r2SCAN+U gives K₂Ni₂O₉Se₃ (R3m) a volume of 14 Å³ per atom. HSE06 gives Na5AuSe12 (P21) a calculated least direct gap of 1.64 eV. PBE predicts that BaPd₃ (Pm3̄m) has a density of 9.27 g/cm³, an energy above competing phases of 226 meV/atom, a cohesive energy of 3.51 eV/atom and a states at Fermi level of 0.59 per eV per atom. PBEsol gives the (100) face of KLaO₆Ti₂ (I4̄2m) (5.5 Å film) a calculated band gap of 3.1 eV. r²SCAN predicts that FGdO (Cm) (remark: the magnetic order is undecided) has a largest atomic moment of 6.85 μB, a magnetisation of 0.00 T and a lead of parallel spins over the best other order of -4 meV per magnetic atom. PBE0@PBE predicts that ordered Mg₀.₅Zn₀.₅S₀.₅Se₀.₅ (P3m1) (-1% biaxial strain in the (0001) plane) has a calculated band gap of 3.5 eV. PBEsol predicts that AlBN₂ (R3m) (-3% biaxial strain in the (11-20) plane, other dimensions held) has an energy relative to the unstrained cell of 32.80 meV/atom and a mean in-plane stress, positive in tension of -22.64 GPa. PBEsol predicts that shandite Rh3Sn2S2 (R-3m) has a resistivity at 300 K of 157 μΩ cm. HSE06 predicts that RbKNb2O6 (Imm2) has a calculated least direct gap of 4.08 eV and a density of 5.04 g/cm³. PBEsol predicts that zinc-blende GaP (F-43m) (at 1.5 GPa) has a volume of 20 Å³ per atom. When GaP (F-43m) at ambient pressure is measured, the volume is 20.24 Å³/atom (diffraction). HSE06 predicts that AsP₂RbZn₄ (P4/mmm) has a formation energy of -0.4 eV per atom. r2SCAN+rVV10 gives Ba2Ta4Se5S3 (Cm) a density of 7.50 g/cm³, an energy above competing phases of 26 meV/atom and a cohesive energy of 5.76 eV/atom.